PET-OMat-S (machine-learned potential) run on Mg2ZrCu in I4/mmm finished: min. optical phonon freq. at Γ (imag. as negative) = 68.74 cm-1
DFT-PBEsol run on B-type Sc2O3 in C2/m, +1.5% uniaxial strain along [001], other dimensions held finished: min. optical phonon freq. at Γ (imag. as negative) = 111.3 cm-1, mean clamped-ion dielectric constant = 5.066, direction-averaged n(0) = 2.251 [experimental value: unstrained Sc2O3 (Ia-3): electronic permittivity 3.96 (square of refractive index), refractive index 1.9943 (single crystal, at 589.3 nm, small-prism refractometry)]
DFT-PBEsol run on KBaSb in P-62m finished: min. optical phonon freq. at Γ (imag. as negative) = 47.69 cm-1
DFT-PBEsol run on TaTi2Si2C5 in P3m1 finished: min. optical phonon freq. at Γ (imag. as negative) = 62.80 cm-1